Computed values

At the PBEsol+DMFT level, trigonal Hf₂TiSe₄Te₂ [P3m1, No. 156] shows a Sommerfeld constant of 5.265 mJ/(mol K²).

At the PBEsol+DMFT level, NbOF2 [P4/mmm] shows a Sommerfeld constant of 30.632 mJ/(mol K²).

At the PBEsol+DMFT level, Ni3In2Se2 [R-3m] (+2% biaxial strain in the (0001) plane) shows a Sommerfeld constant of 10.458 mJ/(mol K²).

According to PBEsol+DMFT, orthorhombic MgCoSn₂ [Cmcm, No. 63] (with the lattice vectors of MgIrSn₂) has a Sommerfeld constant of 6.396 mJ/(mol K²).

At the PBEsol+DMFT level, orthorhombic TaV₂Ge₆ [C222, No. 21] shows a Sommerfeld constant of 18.351 mJ/(mol K²).

According to PBEsol+DMFT, cubic Y₃Fe₄Ga₄ [I-43m, No. 217] has a Sommerfeld constant of 52.89 mJ/(mol K²).

According to PBEsol+DMFT, tetragonal Ti₂TaRh [P4/mmm, No. 123] has a Sommerfeld constant of 11.124 mJ/(mol K²).

According to PBEsol+DMFT, tetragonal Co₂NiGa [P4/mmm, No. 123] has a Sommerfeld constant of 48.28 mJ/(mol K²).

According to PBEsol+DMFT, orthorhombic Sr₂TaTiNi₂As₄ [C222, No. 21] has a Sommerfeld constant of 16.52 mJ/(mol K²).

At the PBEsol+DMFT level, hexagonal LaCo [P6₃/mmc, No. 194] ((0001)-plane biaxial strain: +1%) shows a Sommerfeld constant of 16.804 mJ/(mol K²).

According to PBEsol+DMFT, NiAl2 [Cmmm] has a Sommerfeld constant of 3.078 mJ/(mol K²).

At the PBEsol+DMFT level, orthorhombic Cu₃GeO₄ (010) [Pmn2₁, No. 31] (10.9 Å thick) shows a Sommerfeld constant of 26.896 mJ/(mol K²).

According to PBEsol+DMFT, orthorhombic LaYMn₂Ru₂P₄ [C222, No. 21] has a Sommerfeld constant of 15.53 mJ/(mol K²).

According to PBEsol+DMFT, tetragonal TiTa₂Ge₂ [P4/mbm, No. 127] (+6.75% [001]/[100] shear strain) has a Sommerfeld constant of 3.915 mJ/(mol K²).

At the PBEsol+DMFT level, tetragonal Ti₄Al₅ (110) [I4/mmm, No. 139] (6.1 Å thick) shows a Sommerfeld constant of 38.466 mJ/(mol K²).

At the PBEsol+DMFT level, rhombohedral Ti₃Ru₄Zn [R-3m, No. 166] shows a Sommerfeld constant of 12.792 mJ/(mol K²).

At the PBEsol+DMFT level, tetragonal Ta₂TiWCo₈ [P-4m2, No. 115] (P = 4 GPa) shows a Sommerfeld constant of 76.87 mJ/(mol K²).

According to PBEsol+DMFT, rhombohedral Co₃PO₈ [R-3m, No. 166] (P = 20 GPa) has a Sommerfeld constant of 100.32 mJ/(mol K²).

According to PBEsol+DMFT, tetragonal Zr₂TiCu [P4/mmm, No. 123] has a Sommerfeld constant of 7.248 mJ/(mol K²).

According to PBEsol+DMFT, RhPtAl2 [P4/mmm] has a Sommerfeld constant of 2.384 mJ/(mol K²).

At the PBEsol+DMFT level, trigonal TaTi₂O₆ [P-31m, No. 162] (ordering with P-31m symmetry, 67% of pairs unlike) shows a Sommerfeld constant of 23.040 mJ/(mol K²).

At the PBEsol+DMFT level, tetragonal Ta₂Cr [I4/mmm, No. 139] shows a Sommerfeld constant of 9.768 mJ/(mol K²).

At the PBEsol+DMFT level, tetragonal ZrTi₂N₃ [P4/mmm, No. 123] shows a Sommerfeld constant of 6.450 mJ/(mol K²).

According to PBEsol+DMFT, rhombohedral CuAgRhI₆ [R3, No. 146] has a Sommerfeld constant of 28.026 mJ/(mol K²).

According to PBEsol+DMFT, A15 Ti₃Ir has a Sommerfeld constant of 18.180 mJ/(mol K²). In the lab, Ti3Ir (Pm-3n) shows a Sommerfeld coefficient of 22.48 mJ/(mol K²) (from the heat capacity, on a polycrystal).

At the PBEsol+DMFT level, tetragonal IrCo₂Pt (100) [P4/nmm, No. 129] (3.7 Å thick) shows a Sommerfeld constant of 71.96 mJ/(mol K²).

At the PBEsol+DMFT level, Ta2PdAuAl2 [C2/m] shows a Sommerfeld constant of 8.718 mJ/(mol K²).

According to PBEsol+DMFT, MoS2 [R-3m] has a Sommerfeld constant of 3.174 mJ/(mol K²).

At the PBEsol+DMFT level, hexagonal YFe₆Si₆ [P6/mmm, No. 191] shows a Sommerfeld constant of 171.0 mJ/(mol K²).

According to PBEsol+DMFT, tetragonal Ca₂TcO₄ [I4/mmm, No. 139] has a Sommerfeld constant of 13.447 mJ/(mol K²).

At the PBEsol+DMFT level, trigonal TiIrAl₃ [P3m1, No. 156] shows a Sommerfeld constant of 7.685 mJ/(mol K²).

According to PBEsol+DMFT, tetragonal Mo₃GeSi₅ [I4mm, No. 107] ((110)-plane biaxial strain: -1%) has a Sommerfeld constant of 1.791 mJ/(mol K²).